DFT results

crystal & space group & case & experimental value & method & remark & result \\
\hline
ZrS₃ (zirconium sulfide) & P2₁/m & +4.5% shear strain between [001] and [010] & unstrained ZrS3 (P21/m): hole mass = 0.87 m_e (along b, nano-ARPES) & rev-vdW-DF2 & - & directionally averaged hole effective mass (harmonic mean) 0.720 m_e; total energy per atom referenced to zero strain 2.608 meV atom⁻¹; τ_shear 0.873 GPa \\
K₂ZrO₃ (potassium zirconium oxide) & Pnma & at 300 K & - & r2SCAN & - & phonon thermal conductivity along the a axis 3.2 W/mK; lattice thermal conductivity along the b axis 1.5 W/mK; c-axis lattice thermal conductivity 1.3 W/mK \\
ZnCoSi₂O₆ & C2/c & - & - & r2SCAN+U & - & magnitude of the Co quadrupole coupling constant 96.5 MHz; highest Co NQR frequency 20.3 MHz; EFG Vzz (Si) -2.35 ×10²¹ V/m²; asymmetry parameter of the electric field gradient at Si 0.36 \\
MnCr₂SnO₆ (manganese chromium tin oxide) & R3 & - & - & r2SCAN+U & - & rms displacement of O along c at 298 K 0.072 angstrom; rms displacement of O perpendicular to c at 298 K 0.066 angstrom \\
PbMnPa₂O₈ (lead manganese protactinium oxide) & Cmmm & - & - & r2SCAN shifted to the HSE06 gap & - & refractive index for 589 nm light polarised parallel to the a-axis 2.43; real part of the refractive index for E ∥ b at 589 nm 2.02; index of refraction along c at a wavelength of 589 nm 2.90 \\
Na₂Y₂HfS₆ (sodium yttrium hafnium sulfide) & C2/m & - & - & r2SCAN & - & EFG Vzz (Na) -0.28 ×10²¹ V/m²; asymmetry parameter of the electric field gradient at Na 0.10; magnitude of the Na quadrupole coupling constant 0.716 MHz; highest Na NQR frequency 0.359 MHz; EFG Vzz (Y) 2.32 ×10²¹ V/m²; asymmetry parameter of the electric field gradient at Y 0.20 \\
cupromolybdite (Cu₃Mo₂O₉) & - & - & - & r2SCAN & - & D_calc 4.51 g/cc; ΔE vs. competing phases 10 meV atom⁻¹; atomisation energy per atom 4.98 eV/atom \\
amorphous Si₀.₂₆₁C₀.₇₃₉:H (31 at.% H, mass density 1.798 g cm⁻³) & - & - & - & r2SCAN+rVV10 & a learned potential made the glass & harmonic specific heat at 100 K 0.236 J/g·K; harmonic specific heat at 150 K 0.411 J/g·K; harmonic specific heat at 200 K 0.583 J/g·K; harmonic specific heat at 250 K 0.746 J/g·K; harmonic specific heat at 300 K 0.896 J/g·K; harmonic specific heat at 400 K 1.15 J/g·K \\
Ca-Pd-In compound CaPdIn & Pnma & - & - & r2SCAN & - & electron-phonon coupling strength 0.30; proportion of the total e-ph coupling strength λ carried by the three lowest-lying branches 24 %; Tc 0.00 K; superconducting critical temperature Tc (anisotropic calculation) 0.00 K; electronic specific heat coefficient γ including electron-phonon enhancement 4.0 mJ/(K² mol of formula units); total DOS at the Fermi level (both spins) 0.44 per eV per atom \\
RbTlRhF₆ (rubidium thallium rhodium fluoride) & P312 & - & - & r2SCAN shifted to the HSE06 gap & - & ordinary-ray index of refraction at a wavelength of 589 nm 0.52; index of refraction along c at a wavelength of 589 nm 1.64 \\
breithauptite (NiSb) & - & (101̄2) slab, no spin & - & r2SCAN & - & E_vac − EF 4.77 eV \\
cubic SrZrO3 & Pm-3m & (210) surface, ending in ZrO2 over SrO, from the bulk band edges & - & r2SCAN & - & surface electron affinity (EA) 1.56 eV \\
Ca-Pd-Ga compound Ca₃Pd₃Ga₈ & C2/m & - & - & r2SCAN & - & interband part of Im ε(ω) at a photon energy of 0.5 eV 73; interband part of Im ε(ω) at a photon energy of 0.75 eV 55; interband part of Im ε(ω) at a photon energy of 1 eV 48; interband part of Im ε(ω) at a photon energy of 1.25 eV 40; interband part of Im ε(ω) at a photon energy of 1.5 eV 28; interband part of Im ε(ω) at a photon energy of 2 eV 23 \\
La-Mg-Ag compound La₃Mg₂Ag & P4/mmm & - & - & r2SCAN & - & L* (CIELAB colour) 79; CIELAB a* (+ red, − green) 1; b* coordinate in CIELAB colour space 2; chroma C* 2 \\
La₂NiAl₆Si₄ (lanthanum nickel aluminum silicide) & R3̄m & - & - & r2SCAN & - & average partial charge on lanthanum by Bader partitioning 1.44 e; average partial charge on nickel by Bader partitioning -3.50 e; average partial charge on aluminum by Bader partitioning 1.72 e; average partial charge on silicon by Bader partitioning -2.42 e \\
Pt₂As (platinum arsenide) & P6₃/mmc & - & - & r2SCAN & - & shear modulus G 54.7 GPa; E 150 GPa; Poisson's coefficient ν 0.37; D_calc 15.1 g/cc; B 186 GPa; universal anisotropy index (5G_V/GR + KV/KR − 6) 1.3 \\
Pt-Ga-Al compound PtGaAl₄ & I4₁/amd & - & - & r2SCAN & - & magnitude of the Al quadrupole coupling constant 7.86 MHz; highest Al NQR frequency 2.15 MHz \\
ordered BeTe₀.₆Se₀.₄ & I4̄m2 & Te vacancy, site 4f at 0 0.5 0.64, in the growth that favours it most & - & r2SCAN with HSE06 band edges & - & formation energy at the VBM for charge state +2 1.08 eV; formation energy at the VBM for charge state +1 2.22 eV; formation energy at the VBM for charge state 0 3.50 eV; formation energy at the VBM for charge state -1 5.91 eV; formation energy at the VBM for charge state -2 8.34 eV; formation energy at the VBM for charge state -3 11.88 eV \\
Li₂PaUO₆ (lithium protactinium uranium oxide) & R3̄ & - & - & r2SCAN & - & EFG Vzz (Li) 0.26 ×10²¹ V/m²; asymmetry parameter of the electric field gradient at Li 0.00; magnitude of the Li quadrupole coupling constant 0.256 MHz; highest Li NQR frequency 0.128 MHz; EFG Vzz (O) 0.96 ×10²¹ V/m²; asymmetry parameter of the electric field gradient at O 0.62 \\
Zr4AuGe & I422 & - & - & HSE06 & - & frequency of the lowest Γ-point optical mode (negative values denote imaginary frequencies) 68.76 cm^-1 \\
Y2Ti2O7 & P21 & - & - & r2SCAN & - & calculated smallest direct gap 3.54 eV \\
hR24-WB3 & R-3m & (10-14) surface & - & r2SCAN & - & E_vac − EF 4.92 eV \\
GaAtCl & C2/m & - & - & r2SCAN+rVV10 & - & EFG Vzz (Ga) -11.0 ×10²¹ V/m²; asymmetry parameter of the electric field gradient at Ga 0.56; magnitude of the Ga quadrupole coupling constant 45.5 MHz; highest Ga NQR frequency 23.9 MHz; EFG Vzz (At) -112 ×10²¹ V/m²; asymmetry parameter of the electric field gradient at At 0.27 \\
V2Fe3Rh3 & Pmmm & - & - & r2SCAN & - & interband part of Im ε(ω) at a photon energy of 0.5 eV 55; interband part of Im ε(ω) at a photon energy of 0.75 eV 38; interband part of Im ε(ω) at a photon energy of 1 eV 30; interband part of Im ε(ω) at a photon energy of 1.25 eV 31; interband part of Im ε(ω) at a photon energy of 1.5 eV 37; interband part of Im ε(ω) at a photon energy of 2 eV 44 \\